First-principles data

[r2SCAN+rVV10] Tl8NpS6 (space group R-3): exfoliation energy (E_exf) = 23.8 meV/Å², E_exf = 76 meV/atom, ionization potential (IP) of the isolated layer = 4.21 eV, 1L electron affinity = 2.98 eV
[r2SCAN+rVV10] ZnBeTe2 (space group Pmn2_1): B/G = 1.72, speed of longitudinal sound waves = 4.28 km s⁻¹, transverse sound velocity = 2.45 km s⁻¹, Debye velocity = 2.72 km s⁻¹, Θ_D = 276 K, minimum lattice thermal conductivity κ_min = 0.59 W m⁻¹ K⁻¹
[DFT-r2SCAN] La2YGa (space group Cmcm): La 5d PDOS per atom integrated over occupied states = 2.3, E_F-referenced center of mass of the occupied La 5d partial DOS = -1.07 eV, La 4f PDOS per atom integrated over occupied states = 0.1, E_F-referenced center of mass of the occupied La 4f partial DOS = -0.63 eV, Y 4d PDOS per atom integrated over occupied states = 1.8, E_F-referenced center of mass of the occupied Y 4d partial DOS = -0.88 eV
[DFT-r2SCAN] Pd3AgZn4 (space group Pmmm): mean Bader basin volume V_Bader of Pd = 17.1 Å3, mean Bader basin volume V_Bader of Ag = 16.8 Å3, mean Bader basin volume V_Bader of Zn = 11.6 Å3
[DFT-r2SCAN] Sc3IrAg2 (space group Cmmm), (010) surface, ending in Sc2IrAg over Sc2Ag2: electron work function = 3.50 eV
[DFT-r2SCAN] BaCu3Ga (space group Imma): computed bandgap energy = 0.00 eV
[DFT-r2SCAN] Sr2MgGe2O7 melilite: B/G = 2.15, speed of longitudinal sound waves = 5.65 km s⁻¹, transverse sound velocity = 3.03 km s⁻¹, Debye velocity = 3.38 km s⁻¹, Θ_D = 410 K, minimum lattice thermal conductivity κ_min = 1.1 W m⁻¹ K⁻¹
[DFT-r2SCAN] MnFe2Pd6 (space group C2/m): net spin moment = 1.40 μB/atom
[DFT-r2SCAN] Zn3Ga4Al2 (space group P3m1): density of electronic states at ε_F = 0.34 per eV per atom
[r2SCAN with HSE06 band edges] cubic perovskite cesium calcium fluoride, F_i: zero-phonon line energy E_ZPL for capture of an electron by the defect with charge 0 = 6.53 eV, reorganization energy for electron capture by the q = 0 defect = 2.26 eV, ⟨ħω⟩ (e⁻ capture, initial q = 0) = 62 meV, lower bound on the HR factor for electron capture at charge 0 = 36.3, E_em (radiative e⁻ capture, initial charge 0) = 4.26 eV
[DFT-r2SCAN] C15 ZrW2, (331) surface plane: electron work function = 3.73 eV
[DFT-HSE06] amorphous GeO2, Rh on Ge's site (remark: this method failed its lab check; a learned potential made the glass; often metastable): standard deviation of the (-1/-2) trap level above E_V among sites = 0.44 eV
[DFT-r2SCAN] Ni4GeSi3 (space group P21/m), neutral Ge vacancy, Ge-rich: unrelaxed defect formation energy = 1.67 eV, net magnetic moment change Δμ = 0.0 Bohr magnetons
[r2SCAN+U] vanadium(III) oxide (space group P-1): mass-specific isochoric heat capacity at 298 K = 0.620 kJ/(kg K)
[DFT-r2SCAN] 3R-silver gallium oxide: volume per atom = 12.0 Å³/atom; vs experimental value: AgGaO2 (Pna21): volume = 13.59 Å³/atom (293 K, diffraction)
[r2SCAN+U] BiMnPaO6 (space group P312): E above hull = 195 meV/atom, volumetric mass density = 8.22 g cm⁻³, SOC-corrected formation energy = -2.335 eV per atom